When triclinic C18H22CuN4O8 in No. 2 is calculated with r2SCAN+rVV10 shifted to the HSE06 gap, the E_onset (direct absorption, α = 1/μm) is 4.27 eV, the theoretical blueshift of the absorption onset from the bandgap is 0.58 eV, the E_onset (direct absorption, α = 10/μm) is 4.51 eV, the coefficient of direct absorption for 589 nm light is 0.00 per μm and the theoretical maximum power conversion efficiency of a 0.5 μm thick solar cell from direct absorption is 0.1 %. We ran r2SCAN on the (100) facet of orthorhombic IrIn3 in No. 62 (In termination above Ir) and found that its WF is 4.13 eV. We ran r2SCAN on Y8RuZn2 in C2/m and found that its elastic stiffness constant C11 is 87.5 GPa, its elastic stiffness constant C12 is 38.5 GPa, its elastic stiffness constant C13 is 43.7 GPa, its elastic stiffness constant C22 is 82.6 GPa, its elastic stiffness constant C23 is 37.3 GPa and its elastic stiffness constant C33 is 85.9 GPa. When antifluorite beryllium carbide is calculated with WC, the ΔEf is -0.26 eV/atom. Measurements on it find a formation enthalpy of -27.96 kcal/mol (298.15 K). We ran r2SCAN on orthorhombic La3Zn4Ga4 in No. 71 and found that its elastic shear modulus is 43.2 GPa, its Young's modulus is 108 GPa, its Poisson's ratio is 0.25, its theoretical density is 6.61 g/cm^3, its bulk modulus B is 71.9 GPa and its AU is 0.17. When orthorhombic Pd4AuCuSn2 in No. 47 (-4.5% biaxial strain in the (001) plane, other dimensions held) is calculated with SOGGA11, the N(E) within ~0.2 eV of EF is 0.536 states/eV per atom, the elastic strain energy is 74.43 meV atom⁻¹ and the average in-plane normal stress (+ tensile, − compressive) is -17.62 GPa. When Y2Ni4AgGe3 in P-4m2 is calculated with r2SCAN, the width of the hyperbolic region is 0.00 eV and the mean interband ε″ (800–2500 nm) is 30. We ran r2SCAN+rVV10 on rhombohedral Ba2UTaS6 in No. 166 and found that its V/N is 25.6 Å³/atom. When orthorhombic Ba5P2OS in No. 36 is calculated with r2SCAN+rVV10, the distance to the convex hull is 49 meV atom⁻¹, the atomization energy per atom is 4.53 eV/atom and the theoretical density is 4.71 g/cm^3. When indium replacing gallium in amorphous GaO (atomic ratio Ga:O = 40:60) is calculated with HSE06 (remark: this method missed its lab check; a learned potential made the glass), the standard deviation over sites of the vertical charge transition level above the VBM, charge -2 to -1 is 0.15 eV. When tetragonal ZrTi4Mn5 in No. 123 is calculated with r2SCAN, the ħω_p is 4.08 eV, the rms band velocity at the Fermi level is 3.28 ×10⁵ m/s, the product of resistivity and mean free path is 10.3 ×10⁻¹⁶ Ω m², the minimum plasma energy ħω_p is 1.47 eV, the plasma frequency along the direction where it is highest is 4.88 eV and the resistivity × MFP along the best axis is 7.24 ×10⁻¹⁶ Ω m². When cubic Ni3VTe4 in No. 215 is calculated with r2SCAN, the interband imaginary permittivity ε″ at 3 eV is 9.6 and the interband imaginary permittivity ε″ at 5 eV is 8.1. We ran HSE06 on rhombohedral MgVN2 in No. 166 and found that its N(E) within ~0.2 eV of EF is 0.455 states/eV per atom and its average electron speed at the Fermi level is 3.978 10⁵ m/s. When monoclinic BiHgO2Cl in No. 11 is calculated with r2SCAN+rVV10, the hole effective mass along [010] is 2.0 m_e, the hole mass mh at 9 degrees from [10−1] is 4.5 m_e and the hole mass mh at 21 degrees from [101] is 7.2 m_e. When Mg4ZnCdS6 in C2/m (at 20 GPa) is calculated with PBEsol, the V/N is 14.8 Å³/atom. When tetragonal CrGeWO6 in No. 102 is calculated with r2SCAN+U, the abs(m_spin) on Cr (SOC) is 2.41 μB and the abs(m_spin) on W (SOC) is 0.46 μB. We ran r2SCAN on tetragonal ErCo4B4 in No. 137 and found that its elastic shear modulus is 118 GPa, its Young's modulus is 304 GPa, its Poisson's ratio is 0.29, its theoretical density is 8.68 g/cm^3, its bulk modulus B is 240 GPa and its AU is 0.77. We ran r2SCAN+rVV10 on rhombohedral Cd3ZnCl8 in No. 166 and found that its density of states effective mass for electrons is 0.38 m_e, its NC (300 K) is 5.9e+18 cm^-3, its gap to the next-higher conduction band is 0.70 eV, its effective mass of a hole (m*h) is 2.2 m_e, its hole DOS effective mass is 10 m_e and its effective valence band density of states (300 K) is 7.9e+20 cm^-3. When CdZnTe2 in Cm is calculated with r2SCAN+rVV10 and r2SCAN, the largest thickness-shear coupling k² is 0.2 %, the maximum effective transverse piezoelectric coefficient e31,f is 0.08 C/m2 and the (e31,f²/ε)_max is 0.1 GPa. When hexagonal hafnium phosphide (HfP) in No. 187 is calculated with PBEsol, the largest atomic magnetic moment is 0.12 μB, the net magnetization is 0.11 T and the absolute DOS spin polarization at EF is 2 %. We ran HSE06 on trigonal AlB2P3 in No. 156 (on the lattice of AlB2As3) and found that its lowest zone-center optical phonon frequency (negative if imaginary) is 136.9 cm-1. We ran r2SCAN+rVV10 with HSE06 band edges on Fm-3m Ar(100) on I4/mmm Ca2ZnN2(001) and found that its ΔEv (Ar relative to Ca2ZnN2) is -8.85 eV and its ΔEc (Ar relative to Ca2ZnN2) is -0.04 eV. We ran r2SCAN+rVV10 on amorphous Sn-Ge-O (cation ratio Sn:Ge = 78:22) (remark: a learned potential made the glass) and found that its mean Born charge of Ge is 3.68 e, its mean Born charge of O is -2.02 e and its mean Born charge of Sn is 4.14 e. When a neutral vacant hafnium site in tetragonal HfNi4Al3 in No. 123 (32-atom cell) is calculated with HSE06, the N(E) within ~0.4 eV of EF is 0.405 states/eV per atom. When double perovskite Pr2MgIrO6 is calculated with r2SCAN, the effective valence band density of states (300 K) is 1.8e+20 cm^-3, the E(VB) − E(VB−1) in the spin channel of the valence-band maximum is 0.00 eV and the E_VBM − E_VBM(opposite spin) is 0.12 eV. When a cubic Mg2Si (110)/cubic Ar (110) junction is calculated with r2SCAN+rVV10, the ideal work of separation (W_sep) is 0.0520 J m-2, the shortest interatomic distance across the interface is 3.97 Å and the interface dipole is 0.180 eV. When trigonal KCaBiBr6 in No. 163 is calculated with r2SCAN+rVV10, the distance to the convex hull is 13 meV atom⁻¹, the atomization energy per atom is 3.20 eV/atom, the theoretical density is 3.93 g/cm^3 and the formation energy per atom including spin-orbit coupling is -1.533 eV/atom. We ran r2SCAN on triclinic Cu3Nb2O8 in No. 2 (remark: without LO-TO splitting) and found that its top zone-centre optical mode is 796 cm-1. Experiment gives it a highest zone-centre phonon of 886 cm⁻¹ (powder, 295 K, Raman). We ran r2SCAN on rhombohedral Rb2CaP2O6 in No. 166 and found that its ∂Eg/∂p is 50.4 meV/GPa, its theoretical change in band gap per unit volumetric strain is -3.55 eV, its theoretical logarithmic volume derivative of the minimum direct bandgap is -4.35 eV and its bulk modulus B is 70.5 GPa. We ran r2SCAN+U on PaV3O6 in R3 and found that its V/N is 11.7 Å³/atom. We ran r2SCAN+rVV10 on NaSrI2Br in P21/m and found that its mean Bader effective charge QB of Na is 0.87 e, its mean Bader effective charge QB of Sr is 1.57 e, its mean Bader effective charge QB of I is -0.82 e and its mean Bader effective charge QB of Br is -0.80 e. We ran LDA on BaCuSn2 in Cmcm and found that its V/N is 25.4 Å³/atom.